Simulation summary

According to PBEsol, tetragonal Cd2HgS3 (space group I-4m2) has a lowest zone-center optical phonon frequency (negative if imaginary) of 32.52 cm^-1, a coefficient of linear expansion at 300 K averaged over the three principal axes of 3.630 10⁻⁶/K, a Grüneisen constant γ at 300 K of 0.432, a molar heat capacity at constant pressure and 300 K of 139.68 J/(mol K) and an entropy at 298.15 K of 232.26 J/(mol K).

According to PBEsol, cotunnite-type strontium hydride (SrH2) (space group Pnma) has a lowest zone-center optical phonon frequency (negative if imaginary) of 80.56 cm^-1, a coefficient of linear expansion at 300 K averaged over the three principal axes of 14.65 10⁻⁶/K, a Grüneisen constant γ at 300 K of 1.098, a molar heat capacity at constant pressure and 300 K of 42.39 J/(mol K) and an entropy at 298.15 K of 47.40 J/(mol K). As measured, it has a heat capacity of 9.61 cal/(mol K) (298.15 K) and a standard entropy of 11.9 cal/(mol K) (298.15 K).

At the PBEsol level, monoclinic molybdenum diarsenide (MoAs2) (space group C2/m) shows a lowest zone-center optical phonon frequency (negative if imaginary) of 138.5 cm^-1, a coefficient of linear expansion at 300 K averaged over the three principal axes of 7.831 10⁻⁶/K, a Grüneisen constant γ at 300 K of 1.558, a molar heat capacity at constant pressure and 300 K of 70.89 J/(mol K) and an entropy at 298.15 K of 87.57 J/(mol K).

According to r2SCAN, NiCo3Si4 (space group R3) has a lowest zone-center optical phonon frequency (negative if imaginary) of 193.1 cm^-1, a coefficient of linear expansion at 300 K averaged over the three principal axes of 8.838 10⁻⁶/K, a basal-plane linear expansion coefficient α⊥ at 300 K of 8.742 10⁻⁶/K, a c-axis coefficient of thermal expansion (CTE) at 300 K of 9.029 10⁻⁶/K, a Grüneisen constant γ at 300 K of 1.889 and a molar heat capacity at constant pressure and 300 K of 174.56 J/(mol K).

At the PBEsol level, hexagonal AlTa (space group P63/mmc) shows a lowest zone-center optical phonon frequency (negative if imaginary) of 77.10 cm^-1, a coefficient of linear expansion at 300 K averaged over the three principal axes of 6.695 10⁻⁶/K, a basal-plane linear expansion coefficient α⊥ at 300 K of 6.986 10⁻⁶/K, a c-axis coefficient of thermal expansion (CTE) at 300 K of 6.113 10⁻⁶/K, a Grüneisen constant γ at 300 K of 1.448 and a molar heat capacity at constant pressure and 300 K of 46.86 J/(mol K). Measurements on AlTa (phase not stated) find a linear thermal expansion coefficient of 11.43 10⁻⁶/K.

At the r2SCAN level, tetragonal indium(III) arsenide (InAs) (space group P42/mnm) shows a lowest zone-center optical phonon frequency (negative if imaginary) of 10.18 cm^-1, a coefficient of linear expansion at 300 K averaged over the three principal axes of 4.796 10⁻⁶/K, a Grüneisen constant γ at 300 K of 0.575, a molar heat capacity at constant pressure and 300 K of 47.70 J/(mol K) and an entropy at 298.15 K of 78.14 J/(mol K). In the lab, InAs (F-43m) shows a Grüneisen parameter of 0.54 (298 K), a heat capacity of 47.8 J/(mol K) (300 K) and a standard entropy of 75.7 J/(mol K) (single crystal, 298 K). In the lab, InAs (zincblende, F-43m) shows a linear thermal expansion coefficient of 5.3 10⁻⁶/K.

According to PET-OMAD-S (machine-learned potential), cubic InIr2Sc (space group Fm-3m) has a lowest zone-center optical phonon frequency (negative if imaginary) of 140.2 cm^-1, a coefficient of linear expansion at 300 K averaged over the three principal axes of 8.576 10⁻⁶/K, a Grüneisen constant γ at 300 K of 1.993, a molar heat capacity at constant pressure and 300 K of 95.64 J/(mol K) and an entropy at 298.15 K of 135.60 J/(mol K).

At the PBEsol level, PdBi2 (space group Pa-3) shows a lowest zone-center optical phonon frequency (negative if imaginary) of 31.38 cm^-1, a coefficient of linear expansion at 300 K averaged over the three principal axes of 11.96 10⁻⁶/K, a Grüneisen constant γ at 300 K of 1.874, a molar heat capacity at constant pressure and 300 K of 75.63 J/(mol K) and an entropy at 298.15 K of 143.79 J/(mol K).

At the PBEsol level, cubic dipotassium sulfide (K2S) (space group Fm-3m) shows a lowest zone-center optical phonon frequency (negative if imaginary) of 128.9 cm^-1, a coefficient of linear expansion at 300 K averaged over the three principal axes of 26.00 10⁻⁶/K, a Grüneisen constant γ at 300 K of 1.321, a molar heat capacity at constant pressure and 300 K of 74.52 J/(mol K) and an entropy at 298.15 K of 117.51 J/(mol K). Measurements on it find a heat capacity of 18.193 cal/(mol K) (298 K).

At the PBEsol level, cubic Ba2O6PdTi (space group Fm-3m) shows a lowest zone-center optical phonon frequency (negative if imaginary) of 129.4 cm^-1, a coefficient of linear expansion at 300 K averaged over the three principal axes of 10.53 10⁻⁶/K, a Grüneisen constant γ at 300 K of 2.007, a molar heat capacity at constant pressure and 300 K of 208.4 J/(mol K), an entropy at 298.15 K of 218.7 J/(mol K) and a birefringence (ne − no) of 0.000.

At the PBEsol level, orthorhombic CSi7 (space group Pmm2) shows a lowest zone-center optical phonon frequency (negative if imaginary) of 122.4 cm^-1, a coefficient of linear expansion at 300 K averaged over the three principal axes of 2.468 10⁻⁶/K, a Grüneisen constant γ at 300 K of 0.432, a molar heat capacity at constant pressure and 300 K of 152.16 J/(mol K) and an entropy at 298.15 K of 140.80 J/(mol K).

At the r2SCAN level, RuTe2 (space group Pa-3) (at 1 GPa) shows a lowest zone-center optical phonon frequency (negative if imaginary) of 105.5 cm^-1, a coefficient of linear expansion at 300 K averaged over the three principal axes of 7.221 10⁻⁶/K, a Grüneisen constant γ at 300 K of 1.533, a molar heat capacity at constant pressure and 300 K of 71.49 J/(mol K) and an entropy at 298.15 K of 96.87 J/(mol K). Experiment gives RuTe2 (Pa-3) at ambient pressure a heat capacity of 72.42 J/(mol K) (powder, 298.15 K, adiabatic calorimetry) and a standard entropy of 94.95 J/(mol K) (powder, 298.15 K, adiabatic calorimetry).

According to PBEsol, orthorhombic AuK2P (space group Cmcm) has a lowest zone-center optical phonon frequency (negative if imaginary) of 48.87 cm^-1, a coefficient of linear expansion at 300 K averaged over the three principal axes of 33.09 10⁻⁶/K, a Grüneisen constant γ at 300 K of 1.570, a molar heat capacity at constant pressure and 300 K of 100.16 J/(mol K) and an entropy at 298.15 K of 170.60 J/(mol K).

At the PET-OMAD-S (machine-learned potential) level, cubic Ba2O6TaTi (space group Fm-3m) shows a lowest zone-center optical phonon frequency (negative if imaginary) of 120.2 cm^-1, a coefficient of linear expansion at 300 K averaged over the three principal axes of 8.182 10⁻⁶/K, a Grüneisen constant γ at 300 K of 1.603, a molar heat capacity at constant pressure and 300 K of 206.3 J/(mol K) and an entropy at 298.15 K of 218.4 J/(mol K).

According to PBEsol, orthorhombic Al4InN5 (space group Imm2) has a lowest zone-center optical phonon frequency (negative if imaginary) of 122.5 cm^-1, an average ε∞ of 5.201, a coefficient of linear expansion at 300 K averaged over the three principal axes of 3.197 10⁻⁶/K, a Grüneisen constant γ at 300 K of 0.750, a molar heat capacity at constant pressure and 300 K of 162.8 J/(mol K) and an entropy at 298.15 K of 130.2 J/(mol K). Experimentally, Al0.8In0.2N (alloy, P63mc) has an electronic permittivity of 4.8 (film, along c, 300 K, spectroscopic ellipsometry).

At the PBEsol level, chalcopyrite BeSnAs2 (space group I-42d) shows a lowest zone-center optical phonon frequency (negative if imaginary) of 74.77 cm^-1, a coefficient of linear expansion at 300 K averaged over the three principal axes of 5.337 10⁻⁶/K, a Grüneisen constant γ at 300 K of 0.651, a molar heat capacity at constant pressure and 300 K of 87.32 J/(mol K) and an entropy at 298.15 K of 118.60 J/(mol K).